DFT results

At the PBEsol+DMFT at 600 K with a fixed double counting level, Co7H in R-3m (double counting: fixed, kelvin: 600) shows a relative DMFT spectral weight of the magnetic ions at the poorer gap edge (taken as 0 for no gap or a gap set by a wide band) of 0.00 %.
According to rev-vdW-DF2, an isolated sheet of Nb2Se in P4/nmm, No. 129 (2 layers) has an energy of cleavage of 0.5 J m⁻².
At the DFT (r2SCAN) level, MgAg2Ga2 in R-3m, No. 166 shows an optical dielectric constant (real part, 633 nm) of -12 and an absorptive part ε_2 of the complex permittivity for 633 nm light of 26.
According to r2SCAN+U, CeIn2GaBr6 in P21/c has a magnitude of the Ga quadrupole coupling constant of 3.51 MHz and a highest nuclear quadrupole resonance frequency of gallium of 1.80 MHz.
According to r2SCAN+rVV10, ZnAu2SiTe4 in I-42m, No. 121 has an opaque-surface solar absorptance α_sol of 64 %, a luminous transmittance of a 10 nm thick film of 45 %, a spectral extent of optical hyperbolicity of 0.00 eV and an average imaginary part of the interband relative permittivity (800–2500 nm) of 5.9.
According to DFT-PBEsol, La2CuSi3 in P-6m2, No. 187 has a volume per atom of 21 Å³/atom.
According to r2SCAN+rVV10 with HSE06 band edges, tin incorporated on the bismuth sublattice (SnBi) in Bi2MgSe4 in R-3m, No. 166 (remark: further charges may be stable) has a photoluminescence linewidth at 300 K for recombination of a conduction-band electron with the defect in charge state 0 of 0.32 eV.
According to DFT (r2SCAN), Gd3AlVS7 in P63, No. 173 has an isochoric specific heat capacity (298 K) of 0.348 J/g·K.
According to r2SCAN+U+rVV10, Tl2AgCuBr5 in Cmc21, No. 36 has a mean net atomic charge of Tl from Bader analysis of 0.73 e, a mean net atomic charge of Ag from Bader analysis of 0.57 e, a mean net atomic charge of Cu from Bader analysis of 0.61 e and a mean net atomic charge of Br from Bader analysis of -0.53 e.
At the r2SCAN+U level, MgCoP2O7 in P-1 shows a largest sphere-integrated spin magnetisation of 2.59 μ_B.
At the r2SCAN with HSE06 band edges level, the oxygen vacancy (VO) in CsBa2Ta3O10 in P4/mmm, No. 123 (site 2h at 0.5 0.5 0.1, in the growth that favours it most) (remark: further charges may be stable) shows a defect formation energy of the +2 charge state for E_F at the valence band edge of -6.36 eV, a defect formation energy of the +1 charge state for E_F at the valence band edge of -3.01 eV and a defect formation energy of the 0 charge state for E_F at the valence band edge of 0.36 eV.
At the DFT-PBEsol level, MgAuIn in F-43m shows an elastic constant C44 of 22.28 GPa, a ν_VRH of 0.366, a longitudinal wave velocity of the polycrystalline aggregate of 3.481 km/s, an aggregate shear-wave velocity V_S of 1.598 km/s and a Debye temperature Θ_D from the average sound velocity of 191.0 K.
According to DFT (r2SCAN), Ag4Au3In2 in P-1 has a minimum Au–In interatomic distance of 2.88 angstrom, a shortest Ag–Ag bond length of 2.90 angstrom and a minimum Ag–Au interatomic distance of 2.91 angstrom.
At the r2SCAN+rVV10 level, NaAg2TaS4 in I-42m, No. 121 shows an energy above the convex hull of 25 meV atom⁻¹, a cohesive energy per atom of 4.30 eV per atom, a volumetric mass density of 4.71 g cm⁻³ and a SOC-corrected formation energy of -0.785 eV per atom.
According to DFT (r2SCAN), Ni3RuPt in P-1, No. 2 has an average Bader volume of Ni of 10.4 Å³, an average Bader volume of Ru of 13.9 Å³ and an average Bader volume of Pt of 16.4 Å³.
According to r2SCAN + SOC, CePaAsN2 in I4mm, No. 107 has a r2SCAN+SOC band gap of 0.24 eV.
At the DFT (r2SCAN) level, Ca3Pt7Au2 in R-3m, No. 166 shows an orbital-resolved DOS at E_F for Ca 3d (eV⁻¹ per Ca atom) of 0.17, an orbital-resolved DOS at E_F for Pt 5d (eV⁻¹ per Pt atom) of 0.71 and an orbital-resolved DOS at E_F for Au 5d (eV⁻¹ per Au atom) of 0.15.
According to DFT (r2SCAN), Cu3Zn3Ga in Cmmm, No. 65 has a number of 4p electrons per gallium atom in filled states of 3.2 and a DOS-weighted average of E − E_F over occupied Ga 4p states of -3.74 eV.
At the DFT (r2SCAN) level, Rb2AsOF5 in I4mm, No. 107 (+1% biaxial strain in the (110) plane, other dimensions held) shows a strain energy E_s of 0.465 meV atom⁻¹ and an average of the two in-plane principal stresses (tension taken as positive) of 0.421 GPa.
At the hybrid DFT (HSE06) level, Al5C3N in P63/mmc, No. 194 shows a theoretical energy band gap of 2.3 eV. As measured, Al5C3N (alloy, P63/mmc) has a band gap of 2.2 eV.
At the DFT (r2SCAN) level, RbAsF6 in R-3, No. 148 shows a magnitude of the As quadrupole coupling constant of 2.77 MHz, a highest nuclear quadrupole resonance frequency of arsenic of 1.39 MHz, an electric field gradient V_zz at F of 19.6 ×10²¹ V/m² and an EFG asymmetry parameter η at the F site of 0.07.
According to hybrid DFT (HSE06), GeSi2O6 in Pbcn, No. 60 has a theoretical direct gap E_g^dir of 5.59 eV.
According to DFT (r2SCAN), CaMg2Zn3 in P63/mmc, No. 194 has an orbital-resolved DOS at E_F for Ca 3d (eV⁻¹ per Ca atom) of 0.64 and an orbital-resolved DOS at E_F for Zn 3d (eV⁻¹ per Zn atom) of 0.005.
According to DFT (r2SCAN), Ca3Au4Ga4 in Immm, No. 71 has a spectral extent of optical hyperbolicity of 0.00 eV and an average imaginary part of the interband relative permittivity (800–2500 nm) of 42.
At the r2SCAN+rVV10 level, LaRuSb2 in P4/nmm shows an average Bader volume of La of 22.3 Å³, an average Bader volume of Ru of 19.5 Å³ and an average Bader volume of Sb of 29.2 Å³.
According to DFT (r2SCAN), TiVMoAl in F-43m, No. 216 has an optical dielectric constant (real part, 633 nm) of 5.1 and an absorptive part ε_2 of the complex permittivity for 633 nm light of 25.
At the r2SCAN+rVV10 level, cubic YH2(111)/hexagonal C(0001) shows an interfacial work of separation of 0.437 J m⁻², a shortest interatomic distance across the interface of 2.73 angstrom and a Φ(YH2) − Φ(C) of -1.40 eV.
At the DFT (r2SCAN) level, K3Tl2InO6 in C2/m, No. 12 shows a volume per atom of 15 Å³/atom.
According to hybrid DFT (HSE06), LiAg3Ir4(SO4)8 in C2/m, No. 12 has a volume per atom of 13 Å³/atom.
At the r2SCAN+rVV10 level, RbTbZnTe3 in Cmcm, No. 63 (at 300 K) shows a median mean free path of heat carriers of 15 nm, a κ-weighted median phonon speed of 1.4 km/s and a κ-weighted median phonon relaxation time of 11 ps.
According to M06-SX, PbGe3C2 in P3m1, No. 156 (-2.25% biaxial strain in the (11-20) plane) has a DOS within ~0.2 eV of E_F of 0.076 states/eV per atom.
At the DFT (r2SCAN) level, Ba4Mn3TiO12 in R-3m shows a G-modulus of 77 GPa and a modulus of elasticity of 194 GPa.